Task: estimate the LDA result for sudburyite (PdSb) (space group P63/mmc) (+3% biaxial strain in the (0001) plane, other dimensions held).
Answer: density of states within about 0.2 eV of the Fermi level 0.505 states/eV per atom, mean Fermi velocity 7.597 10⁵ m/s, energy relative to the unstrained cell 28.74 meV/atom and mean in-plane stress, positive in tension 6.903 GPa

Task: estimate the GGA-PBEsol result for Al2CS(11-20) surface (space group R3m) (thickness t = 3.4 Å).
Answer: surface ionization energy 4.86 eV

Q: What does GGA-PBEsol give for ScVIr5P2 (space group P4/mmm) (remark: the magnetic order is undecided)?
A: The net moment is 0.03 μB/atom.

Q: What does r²SCAN give for Sr2ClF3 (space group P-3m1)?
A: The energy of formation is -3.87 eV/atom.

Q: What does r²SCAN give for rutile-type OsO2?
A: The least plasma energy over polarisations is 3.20 eV, the share of sunlight that a flat surface absorbs is 39 % and the transmittance of daylight through a film 200 nm thick is 0.0 %.

Task: estimate the DD-r2SCANH with spin-orbit coupling result for Ba8Ti3SiS16 (space group Pm).
Answer: calculated band gap 3.72 eV

Q: What does r2SCAN+U give for LaCrSbO6 (space group P2/c)?
A: The calculated band gap is 0.89 eV.

Task: estimate the rev-vdW-DF2 result for SiC (space group P-6m2) ((0001) biaxial strain, ε∥ = +3.6%, ε⊥ = 0).
Answer: lowest optical phonon at the zone centre (negative if imaginary) 62.57 cm⁻¹

Task: estimate the PET-OMAD-S (machine-learned potential) result for L12 LuPd3 (remark: without LO-TO splitting).
Answer: top optical phonon 169 cm-1

Q: What does r²SCAN give for tetragonal BaNi2As2?
A: The density of states within about 0.2 eV of the Fermi level is 0.713 states/eV per atom, the Drude plasma energy (mean over directions) is 4.597 eV, the Drude plasma energy (in the basal plane) is 5.205 eV, the Drude plasma energy (along c) is 3.035 eV, the resistivity times mean free path, ρλ (mean over directions) is 11.50 10⁻¹⁶ Ω m² and the resistivity times mean free path, ρλ (in the basal plane) is 8.930 10⁻¹⁶ Ω m².
In experiments on BaNi2As2 (I4/mmm), the plasma energy is 4.67 eV (single crystal, in the basal plane, 300 K, reflectance) and the plasma energy is 4.33 eV (single crystal, in the basal plane, 300 K, reflectance).

Q: What does GGA-PBEsol give for chalcopyrite ZnSnAs2?
A: The shear modulus (Hill average) is 31.97 GPa, the Young's modulus (Hill average) is 81.66 GPa, the elastic constant C11 is 88.60 GPa, the elastic constant C12 is 47.44 GPa, the elastic constant C13 is 46.77 GPa and the elastic constant C33 is 90.79 GPa.
Experimentally, it has a Young's modulus of 98 GPa.

Task: estimate the PET-OMAD-S (machine-learned potential) result for ReC2 (space group P63/mmc).
Answer: lowest optical phonon at the zone centre (negative if imaginary) -186.1 cm⁻¹

Task: estimate the r²SCAN result for NiB (space group Cmcm) (+1% biaxial strain in the (001) plane).
Answer: lowest optical phonon at the zone centre (negative if imaginary) 200.6 cm⁻¹

Task: estimate the r2SCAN+U result for Fe3CrO6 (space group C2).
Answer: density 4.85 g/cm³

Task: estimate the SevenNet-0 (machine-learned potential) result for Y2TaNbO8 (space group P-4m2) ((2,2) superlattice).
Answer: energy of formation -3.13 eV/atom

Q: What does GGA-PBEsol give for ScRh6Ir (space group Fm-3m)?
A: The energy of formation is -0.36 eV/atom.